First-principles data

| crystal | space group | system | functional | result | lab value |
|---|---|---|---|---|---|
| Rb2TlAg2Br7 | I4/mmm | - | r2SCAN+rVV10 | energy above hull 34 meV/atom; cohesive energy 2.74 eV/atom; states at Fermi level 0.18 per eV per atom; unenhanced Sommerfeld coefficient 5.0 mJ/(mol K²); density 5.01 g/cm³; formation energy with spin-orbit coupling -0.994 eV/atom | - |
| orthorhombic CdYNa2F8 | Pmmm | - | r2SCAN meta-GGA | energy above hull 56 meV/atom; cohesive energy 4.27 eV/atom; states at Fermi level 0.62 per eV per atom; unenhanced Sommerfeld coefficient 17.4 mJ/(mol K²); density 4.28 g/cm³ | - |
| tetragonal GaRh6Mn | P4/mmm | - | r2SCAN meta-GGA | energy above hull 73 meV/atom; cohesive energy 5.11 eV/atom; states at Fermi level 0.77 per eV per atom; unenhanced Sommerfeld coefficient 14.48 mJ/(mol K²); density 11.24 g/cm³ | - |
| orthorhombic NiRh7 | Immm | - | PBEsol+DMFT | electronic heat capacity coefficient γ 51.200 mJ/(mol K²) | - |
| tetragonal ZrYAs2 | P4/mmm | - | r2SCAN meta-GGA | energy above hull 69 meV/atom; cohesive energy 5.39 eV/atom; states at Fermi level 0.36 per eV per atom; unenhanced Sommerfeld coefficient 3.40 mJ/(mol K²); density 6.16 g/cm³ | - |
| cubic BeZn3Te4 | P-43m | element: Te | PBEsol, harmonic, at constant volume | harmonic heat capacity at 298 K by PBEsol 186.4 J/(mol K) | - |
| InAl2F9 | P321 | - | r2SCAN meta-GGA | vibrational entropy (50 K) 14 J/(mol K); vibrational entropy (100 K) 58 J/(mol K); vibrational entropy (200 K) 155 J/(mol K); vibrational entropy (298 K) 239 J/(mol K); vibrational entropy (600 K) 420 J/(mol K); vibrational entropy (1000 K) 566 J/(mol K) | - |
| monoclinic Ga2Te2Se | Cc | - | r2SCAN+rVV10 | vibrational entropy (50 K) 35.5 J/(mol K); vibrational entropy (100 K) 85.0 J/(mol K); vibrational entropy (200 K) 156.0 J/(mol K); vibrational entropy (298 K) 202.5 J/(mol K); vibrational entropy (600 K) 287.5 J/(mol K); vibrational entropy (1000 K) 351.0 J/(mol K) | - |
| CdI2-type TiTe2 | - | -2% biaxial strain in the (11-20) plane | PBEsol+DMFT | electronic heat capacity coefficient γ 3.753 mJ/(mol K²) | - |
| tetragonal Mg4BaSi3 | P4/mmm | - | r2SCAN meta-GGA | isochoric heat capacity (50 K) 35.2 J/(mol K); isochoric heat capacity (100 K) 100.8 J/(mol K); isochoric heat capacity (200 K) 163.2 J/(mol K); isochoric heat capacity (298 K) 181.6 J/(mol K); isochoric heat capacity (600 K) 195.2 J/(mol K); isochoric heat capacity (1000 K) 197.6 J/(mol K) | - |
| monoclinic NbAs2 | C2/m | - | PBEsol+DMFT | electronic heat capacity coefficient γ 0.555 mJ/(mol K²) | Sommerfeld coefficient 0.45 mJ/(mol K²) (from the specific heat, on a single crystal) |
| CsCl-type CsI | Pm-3m | at 2 GPa | r2SCAN meta-GGA | mean linear thermal expansion coefficient at 300 K 25.42 10⁻⁶/K; mean Grüneisen parameter at 300 K 1.764; heat capacity at constant pressure at 300 K 51.48 J/(mol K); entropy at 298.15 K 112.20 J/(mol K) | CsI (CsCl type, Pm-3m) at ambient pressure: heat capacity 51.52 J/(mol K); CsI (Pm-3m) at ambient pressure: linear thermal expansion coefficient 50 10⁻⁶/K (298 to 323 K), Grüneisen parameter 2 (expansion), standard entropy 127 J/(mol K) (298 K) |
| trigonal PdRh2Sr6 | P-31m | - | r2SCAN meta-GGA | energy above hull 56 meV/atom; cohesive energy 3.10 eV/atom; states at Fermi level 0.45 per eV per atom; unenhanced Sommerfeld coefficient 9.54 mJ/(mol K²); density 4.21 g/cm³ | - |
| tetragonal AlRh8 | I4/mmm | - | r2SCAN meta-GGA | energy above hull 72 meV/atom; cohesive energy 5.42 eV/atom; states at Fermi level 1.18 per eV per atom; unenhanced Sommerfeld coefficient 25.02 mJ/(mol K²); density 11.42 g/cm³ | - |
| NiVO4 | P2/c | at 1.5 GPa | PBEsol+DMFT | electronic heat capacity coefficient γ 30.942 mJ/(mol K²) | - |
| Nb3Mn4Al | P4/mmm | - | r2SCAN meta-GGA | energy above hull 115 meV/atom; cohesive energy 4.51 eV/atom; states at Fermi level 0.41 per eV per atom; unenhanced Sommerfeld coefficient 7.68 mJ/(mol K²); density 7.40 g/cm³ | - |
| V3Ni12Ga | P4/mmm | - | r2SCAN meta-GGA | energy above hull 34 meV/atom; cohesive energy 4.76 eV/atom; states at Fermi level 0.78 per eV per atom; unenhanced Sommerfeld coefficient 29.4 mJ/(mol K²); density 8.79 g/cm³ | - |
| tetragonal ZnRhTi2 | P4/mmm | - | r2SCAN meta-GGA | energy above hull 89 meV/atom; cohesive energy 4.55 eV/atom; states at Fermi level 0.76 per eV per atom; unenhanced Sommerfeld coefficient 7.16 mJ/(mol K²); density 7.31 g/cm³ | - |
| trigonal TlSb3F18 | P-3 | - | r2SCAN+rVV10 | isochoric heat capacity (50 K) 117 J/(mol K); isochoric heat capacity (100 K) 238 J/(mol K); isochoric heat capacity (200 K) 374 J/(mol K); isochoric heat capacity (298 K) 444 J/(mol K); isochoric heat capacity (600 K) 517 J/(mol K); isochoric heat capacity (1000 K) 537 J/(mol K) | - |
| hexagonal BaPdAs | P-6m2 | - | DFT (PBEsol) | entropy at 298.15 K 132.30 J/(mol K) | - |
| trigonal Ga3Ag2 | P-3m1 | - | r2SCAN meta-GGA | energy above hull 130 meV/atom; cohesive energy 2.73 eV/atom; states at Fermi level 0.33 per eV per atom; unenhanced Sommerfeld coefficient 3.95 mJ/(mol K²); density 7.53 g/cm³ | - |
| cubic ZnNiAs | F-43m | - | PET-OMat, by thermodynamic integration | melting point by a universal potential 727 K; heat of fusion by a universal potential 39.9 kJ/mol; change of volume on melting by a universal potential 2.9 % | - |
| orthorhombic Al4Au4Sr3 | Immm | - | r2SCAN meta-GGA | energy above hull 14 meV/atom; cohesive energy 3.72 eV/atom; states at Fermi level 0.41 per eV per atom; unenhanced Sommerfeld coefficient 10.6 mJ/(mol K²); density 7.86 g/cm³; formation energy with spin-orbit coupling -0.696 eV/atom | - |
| hexagonal IrTc3 | P63/mmc | - | r2SCAN meta-GGA | energy above hull 0.0 meV/atom; cohesive energy 6.72 eV/atom; states at Fermi level 0.94 per eV per atom; unenhanced Sommerfeld coefficient 8.88 mJ/(mol K²); density 14.26 g/cm³; formation energy with spin-orbit coupling -0.249 eV/atom | - |
| tetragonal Cu6Sr2P5 | I4/mmm | - | r2SCAN meta-GGA | energy above hull 13 meV/atom; cohesive energy 3.91 eV/atom; states at Fermi level 0.19 per eV per atom; unenhanced Sommerfeld coefficient 5.7 mJ/(mol K²); density 5.75 g/cm³ | - |
| Ta3MoSi2 | Fmm2 | - | PBEsol+DMFT | electronic heat capacity coefficient γ 12.348 mJ/(mol K²) | - |
| orthorhombic PdRhZr2 | Amm2 | - | r2SCAN meta-GGA | energy above hull 0.0 meV/atom; cohesive energy 6.01 eV/atom; states at Fermi level 0.77 per eV per atom; unenhanced Sommerfeld coefficient 7.28 mJ/(mol K²); density 8.78 g/cm³ | - |
| rhombohedral CuGeAsTe | R3m | - | r2SCAN+rVV10 | energy above hull 50 meV/atom; cohesive energy 3.48 eV/atom; states at Fermi level 0.25 per eV per atom; unenhanced Sommerfeld coefficient 2.40 mJ/(mol K²); density 5.81 g/cm³; formation energy with spin-orbit coupling -0.035 eV/atom | - |
| B19 CuNiTi2 | Pmm2 | - | r2SCAN meta-GGA | energy above hull 50 meV/atom; cohesive energy 4.70 eV/atom; states at Fermi level 0.54 per eV per atom; unenhanced Sommerfeld coefficient 5.04 mJ/(mol K²); density 6.62 g/cm³ | - |
| W2Mo5 | C2/m | - | r2SCAN meta-GGA | energy above hull 3 meV/atom; cohesive energy 6.30 eV/atom; states at Fermi level 0.51 per eV per atom; unenhanced Sommerfeld coefficient 8.47 mJ/(mol K²); density 12.79 g/cm³; formation energy with spin-orbit coupling 0.005 eV/atom | - |
| ThAs2 | P4/nmm | - | r2SCAN meta-GGA | energy above hull 14 meV/atom; cohesive energy 5.10 eV/atom; states at Fermi level 0.30 per eV per atom; unenhanced Sommerfeld coefficient 2.10 mJ/(mol K²); density 8.73 g/cm³; formation energy with spin-orbit coupling -1.210 eV/atom | - |
| orthorhombic Pd3IrY4 | Pmm2 | - | r2SCAN meta-GGA | energy above hull 15 meV/atom; cohesive energy 5.40 eV/atom; states at Fermi level 0.67 per eV per atom; unenhanced Sommerfeld coefficient 12.64 mJ/(mol K²); density 8.17 g/cm³; formation energy with spin-orbit coupling -0.897 eV/atom | - |